{"compound": "C20H10F2N2O2", "space_group": "No. 2", "method": "r²SCAN+rVV10", "compression modulus [GPa]": 14}
{"compound": "chalcopyrite-type ZnGeP2", "method": "r²SCAN+rVV10", "compression modulus [GPa]": 87, "observed": "bulk modulus = 79 GPa (energy-dispersive x-ray diffraction in a diamond anvil cell)"}
{"compound": "InCuPr", "space_group": "No. 189", "method": "r2SCAN meta-GGA", "compression modulus [GPa]": 72}
{"compound": "Cu2AgSiF8", "space_group": "No. 2", "method": "r2SCAN meta-GGA", "compression modulus [GPa]": 46}